DFT results

DFT-r2SCAN predicts that Br1 F2 K2 Na1 in No. 123 has an average volume per atom of 21.2 Å3/atom. DFT-PBEsol predicts that GaAl2P3 in P3m1 (+1.6% uniaxial strain along [0001]) has an average volume per atom of 20.5 Å3/atom. SevenNet-0 (machine-learned potential) gives ScZrTaO6 in P42nm (at 10 GPa) an average volume per atom of 12.0 Å3/atom. DFT-PBEsol predicts that Bi2 Mn1 Sc3 Zr3 in No. 189 has an average volume per atom of 22.0 Å3/atom. r2SCAN+rVV10 gives LiAlTe2 in I-42d an average volume per atom of 29.6 Å3/atom. DFT-r2SCAN gives In1 N1 Zr2 in No. 194 an average volume per atom of 17.5 Å3/atom. r2SCAN+D4 predicts that zincblende ZnS in No. 216 has an average volume per atom of 19.4 Å3/atom. Experimentally, ZnS (F-43m) has a volume of 19.78 Å³/atom (diffraction). DFT-r2SCAN predicts that Cs2LaRuO6 in Fm-3m has an average volume per atom of 16.3 Å3/atom. PET-OMat-S (machine-learned potential) gives Ag1 Cu2 Ru1 in No. 10 ((001) in-plane biaxial strain of +3.6%) an average volume per atom of 14.6 Å3/atom. DFT-r2SCAN gives CrRh6Pd in P4/mmm (remark: doubtful) an average volume per atom of 13.8 Å3/atom. MACE-MPA-0+D3(BJ) (machine-learned potential) gives Mg1 O3 Sn1 in No. 63 an average volume per atom of 10.9 Å3/atom. DFT-r2SCAN predicts that TaNb2Mo in F-43m has an average volume per atom of 17.3 Å3/atom. DFT-PBEsol predicts that Mo2 Ta3 W3 in No. 71 (-1.2% strain applied along the [001] axis) has an average volume per atom of 16.2 Å3/atom. r2SCAN+rVV10 predicts that La1 O3 Sc1 in No. 74 has an average volume per atom of 13.2 Å3/atom. When La1 O3 Sc1 (Pnma) is measured, the volume is 13.31 Å³/atom (diffraction). DFT-r2SCAN gives AgCu2SbTe4 in I-42m (at 4 GPa) an average volume per atom of 27.6 Å3/atom. HSE12s gives Ge6 Nb2 V1 in No. 21 an average volume per atom of 15.3 Å3/atom.